Ba2Fe6O11 (Pnnm, 76 atoms per cell, diffraction) by measurement -> volume of the conventional unit cell 1062 Å³, or 13.97 Å³ per atom
TiPd3 (DO24, P63/mmc, 16 atoms per cell) by measurement -> volume of the conventional unit cell 234.4 Å³, or 14.65 Å³ per atom
Cu3Au (L1_2, Pm-3m, 4 atoms per cell, ordered) by measurement -> volume of the conventional unit cell 52.62 Å³, or 13.16 Å³ per atom
KV4O10 (Cmcm, Z = 4, diffraction) by measurement -> volume of the conventional unit cell 795.9 Å³, or 13.26 Å³ per atom